DFT results

| Formula | Symmetry | Case | experiment | Theory | Remark | Result |
|---|---|---|---|---|---|---|
| orthorhombic LaAsTe(101) covered by hexagonal Sm(0001) | - | - | - | r²SCAN+rVV10 | this method failed a lab check: work of separation | work of separation 1.70 J/m² |
| scandium tantalum ruthenium boride ScTa₂Ru₅B₂ | Cmmm, no. 65 | - | - | DFT (r2SCAN) | - | field gradient Vzz (Sc) -1.89 ×10²¹ V/m²; field gradient's asymmetry (Sc) 0.87; quadrupole coupling size (Sc) 10.0 MHz; highest NQR line (Sc) 1.98 MHz |
| cubic HoTe(100) covered by cubic LaRh₂(100) | - | - | - | r²SCAN+rVV10 | - | work of separation 2.20 J/m²; shortest distance across 2.51 Å; contact potential 0.617 eV |
| CeTcPH | P4/nmm, no. 129 | - | - | DFT (r2SCAN) | - | absorption of a small sphere in water (400 to 700 nm) 18 μm²/μm³; absorption of a small sphere in water (700 to 1350 nm) 5.6 μm²/μm³ |
| cubic Y2O3 | Ia-3 | - | shear modulus 67 GPa, Young's modulus 176.2 GPa (polycrystal, 99.99% dense, ultrasonic pulse-echo), Poisson's ratio 0.295 (293 K), C11 224 GPa (cubic), C12 112.4 GPa (single crystal, 295 K, Brillouin spectroscopy) | DFT (PBEsol) | - | isotropic shear modulus 64.5 GPa; isotropic Young's modulus 169 GPa; isotropic Poisson's ratio 0.310; elastic constant C11 220 GPa; elastic constant C12 113 GPa; elastic constant C13 113 GPa |
| yttrium zirconium nitride YZr₃N₄ | Pm-3m, no. 221 | - | - | DFT (r2SCAN) | - | density of states within about 0.4 eV of the Fermi level 0.287 states/eV per atom |
| β-Zn₃As₂O₆ | - | - | - | DFT (r2SCAN) | - | electron density of states mass 2.3 m_e; effective density of conduction states at 300 K 8.9e+19 per cm³; distance to the next conduction band 0.00 eV; hole mass 6.9 m_e; hole density of states mass 6.1 m_e; effective density of valence states at 300 K 3.7e+20 per cm³ |
| potassium osmium oxide K₄OsO₄ | C2/m, no. 12 | - | - | DFT (r2SCAN) | - | mean spins with what they induce (Os) 2 μB |
| CrFe₃Al₂ intermetallic | Cmmm, no. 65 | (0 2 1) slab, outermost layer Fe, subsurface Al | - | DFT (r2SCAN) | - | work function 4.30 eV |
| Sr6Pd5O15 | C2 | S on O's site, site 2b at 0 0.32 0.5, in equilibrium with the phases into which the crystal would decompose | - | r²SCAN with HSE06 band edges | further charges may be stable | formation energy with Fermi level in mid gap 8.54 eV |
| strontium uranium molybdenum oxide SrUMoO₆ | C2/c, no. 15 | - | - | r²SCAN+U | - | hole mass (normal to the bc plane) 2.5 m_e; hole mass (along c) 9.1 m_e; hole mass (along b) 49 m_e |
| RbMoH2Cl8 | P-1 | - | - | r²SCAN+U+rVV10 | - | hole mass within layers 5.7 m_e; hole density of states mass 5.1 m_e; effective density of valence states at 300 K 2.9e+20 per cm³; distance to the next valence band of its spin 0.35 eV; distance to the valence top of the other spin 0.48 eV |
| Bi₅O₂S₅ | C2/m, no. 12 | (0 0 1) slab | - | DFT (r2SCAN) | - | surface energy 0.19 J/m2 |
| defect chalcopyrite ZnGa2S4 | I-4 | Zn vacancy | - | r²SCAN with HSE06 band edges | further charges may be stable | transition level above valence band (-1/-2) 1.43 eV; transition level below conduction band (-1/-2) 2.12 eV |
| MgMoN2 | P63/mmc | - | - | DFT (r2SCAN) | - | lattice thermal conductivity in its best direction at 300 K by the Boltzmann equation in r2SCAN 67.24 W/(m K) |
| YAgS2 | C2/m | - | - | PET-OMAD-S+D3(BJ) (machine-learned potential) | - | volume 21.3 Å³/atom |
| Bi₂AsTe | R-3m, no. 166 | (0001) slab, outermost layer half a layer of Te, subsurface Bi | - | r²SCAN+rVV10 | - | work function 4.49 eV |
| orthorhombic InVO₄(001) covered by cubic PbS(110) | - | - | - | r²SCAN+rVV10 | - | work of separation 1.03 J/m²; shortest distance across 2.32 Å; interface dipole -0.0427 eV |
| Zr₂WIn intermetallic | P4/mmm, no. 123 | - | - | PET-OMat-S (machine-learned potential) | - | lowest optical phonon at the zone centre (negative if imaginary) 114.0 cm⁻¹ |
| TmHBrCl | P6₃mc, no. 186 | - | - | r²SCAN+rVV10 | - | hole mass (in the ab plane) 1.9 m_e; hole mass (along c) 1.0 m_e |
| Cu₆OF₁₁ | P1, no. 1 | - | - | DFT (r2SCAN) | - | field gradient Vzz (O) -16.9 ×10²¹ V/m²; field gradient's asymmetry (O) 0.69; quadrupole coupling size (O) 10.5 MHz; highest NQR line (O) 2.91 MHz |
| zinc hafnium oxide Zn₂HfO₄ | Pbam, no. 55 | - | - | DFT-LDA | - | hole mass (harmonic mean over directions) 1.337 m_e |
| Ga3PSe3 | Pmn21 | - | - | DFT (r2SCAN) | - | field gradient Vzz (P) 0.29 ×10²¹ V/m²; field gradient's asymmetry (P) 0.90 |
| RbFe(HPO₃)₂ | P6₃mc, no. 186 | - | - | r²SCAN+U and HSE06 | - | strongest infrared line 1041 cm-1; strongest infrared line's intensity 2756 km/mol; total infrared intensity 8548 km/mol; highest polar longitudinal frequency 2560 cm-1 |